Computed values

formula & symmetry & case & functional & result & measured \\
\hline
BaCa2O3 & P-3m1 & holes & r2SCAN with spin–orbit coupling & thermopower at 300 K for a doping level of 1e+18 cm⁻³ 604 μV K⁻¹; thermopower at 300 K for a doping level of 1e+19 cm⁻³ 409 μV K⁻¹; thermopower at 300 K for a doping level of 1e+20 cm⁻³ 236 μV K⁻¹; thermopower at 300 K for a doping level of 1e+21 cm⁻³ 125 μV K⁻¹ & - \\
FeBaF4 & Cmc21 & - & r2SCAN+U & unit-cell parameter a 4.292 angstrom; unit cell dimension b 14.912 angstrom; unit cell dimension c 5.719 angstrom & a = 4.24 Å (on the paper's own axes) \\